Simulation summary

Calculations on K4Sr2SnP4 [Cc] with r2SCAN+rVV10 yield a valence-band hole effective mass at an angle of 5° to the reciprocal axis c* of 0.46 m_e, a hole eff. mass (b direction) of 3.0 m_e and a hole eff. mass (5° from a) of 4.0 m_e.

Calculations on Rb2TlPO4 [Imm2] with GGA-PBEsol (remark: without LO-TO splitting) yield a highest-frequency Γ mode without LO–TO splitting of 984 cm⁻¹.

Calculations on PbInMoF6 [P-31c] with r2SCAN+U yield a me* (DOS) of 1.7 m_e, a Nc at 300 K of 5.5e+19 cm⁻³, a splitting between the lowest CB and the next like-spin CB of 0.00 eV, a separation between the spin-up and spin-down conduction band minima of 0.14 eV, a hole effective mass of 5.0 m_e and an effective hole mass for density of states calculations of 5.7 m_e.

With r²SCAN, we obtain for GeSiO4 [P3121] a wavenumber of the highest-lying longitudinal polar phonon of 1127 cm⁻¹.

With r2SCAN+rVV10, we obtain for La4RhBr5 [C2/m] a dNN(La–Rh) of 2.72 Å and a dNN(La–Br) of 3.07 Å.

Calculations on Ca2Ir2AlSn3 [Cm] with r²SCAN yield a Vzz at the Al nucleus of 3.80 ×10²¹ V/m², an EFG asymmetry parameter η at the Al site of 0.06, an Al quadrupolar coupling constant CQ (absolute value) of 13.5 MHz and a position of the highest-frequency peak in the aluminum NQR spectrum of 4.04 MHz.

Calculations on SrAuP [P-6m2] with MS-PBEl yield a cell volume per atom of 23.6 A^3/atom.

Calculations on K3Cu3P2 [R-3m] (at 300 K) with r²SCAN yield a κL ∥ a (within one 100 nm grain) of 1.1 W/m-K, a lattice thermal conductivity κL of an individual 100 nm crystallite along the b axis of 1.1 W/m-K and a lattice contribution to the thermal conductivity along c within one grain of size 100 nm of 0.87 W/m-K.

Calculations on the (102) surface of Cu2ZnSiTe4 [I-4] with r2SCAN+rVV10 yield a γ_surf of 0.57 J m⁻².

Calculations on B20 PtAl [P213] (+1.6% biaxial strain in the (111) plane) with optPBE-vdW yield a frequency of the lowest Γ-point optical mode (negative values denote imaginary frequencies) of 81.60 cm⁻¹.

With r2SCAN+rVV10, we obtain for Rb3PbGe2Cl9 [P-3m1] an energy above the convex hull of 64 meV/atom, an energy of cohesion of 3.29 eV atom⁻¹, a mass per unit volume of 3.39 g/cc and a formation energy per atom including spin-orbit coupling of -1.566 eV atom⁻¹.

With r²SCAN, we obtain for La8IrGa3 [P63mc] a bare plasma frequency ωpl of 1.22 eV, an rms Fermi velocity ⟨v_F²⟩^(1/2) of 1.94 ×10⁵ m/s, a bulk resistivity × electron mean free path of 69.6 ×10⁻¹⁶ Ω m², a minimum plasma energy ħω_p of 1.21 eV, a ħω_p (max) of 1.23 eV and a figure of merit ρλ along the optimal transport axis of 64.5 ×10⁻¹⁶ Ω m².

With PBEsol+DMFT, we obtain for VPd2Ni [P4/mmm] (on the lattice of VPd2Au) a largest persistent d-electron local moment in the paramagnet of 1.187 Bohr magnetons and a largest instantaneous d-shell magnetic moment of 2.299 Bohr magnetons.

Calculations on sodium bis(oxalate)borate (NaBC4O8) [Cmcm] with r²SCAN yield a root-mean-square displacement of sodium atoms along a at 298 K of 0.230 Å, a b-axis RMS displacement of Na at 298 K of 0.116 Å, a u_rms of Na along c at 298 K of 0.159 Å, a root-mean-square displacement of boron atoms along a at 298 K of 0.139 Å, a b-axis RMS displacement of B at 298 K of 0.096 Å and a u_rms of B along c at 298 K of 0.121 Å.

With r2SCAN+rVV10, we obtain for Tl2ScInBr6 [R-3] an effective mass of holes in the a–b plane of 1.4 m_e and a m*h,∥c of 2.3 m_e.

With r²SCAN, we obtain for the 189Os Mössbauer effect in Rb6OsF12 [R-3] an Os isomer shift relative to a ¹⁸⁹Ir source of 0.22 mm/s.

With r²SCAN, we obtain for tungsten silicide (WSi2) [Pnma] (+0.8% biaxial strain in the (001) plane) a cell volume per atom of 14.3 A^3/atom. Experimentally, unstrained WSi2 (I4/mmm) has a volume of 13.48 Å³/atom (diffraction).

Calculations on In2F3 [P-1] with HSE yield a calculated smallest direct band-gap energy Eg,dir of 1.46 eV and a calculated band gap with SOC of 0.77 eV.

With r²SCAN, we obtain for gallium orthotantalate (GaTaO4) [Pnc2] a C44 of 73.4 GPa, a C55 of 66.6 GPa and a C66 of 110 GPa.

Calculations on SrB4O6F2 [P-1] with r²SCAN yield a G of 24 GPa and a Young's modulus of 56 GPa.

With MS0, we obtain for Pt3Ag2 [P-3m1] a ΔHf of 0.01 eV atom⁻¹.

With rSCAN, we obtain for Y2Si3 [Fdd2] (remark: doubtful: it includes the strain energy of another functional's geometry) a ΔHf of -0.66 eV atom⁻¹.

With r²SCAN, we obtain for Zr4Zn3Al [P4/mmm] a ρ × λ (worst axis) of 25.5 ×10⁻¹⁶ Ω m².

With r²SCAN, we obtain for an isolated Y solute atom in CsCl-type nickel monoaluminide (remark: it replaces Al; with a chemical potential of -1.14 eV for the replaced atom) an enthalpy of dissolution of the solute from its elemental form of 1.08 eV.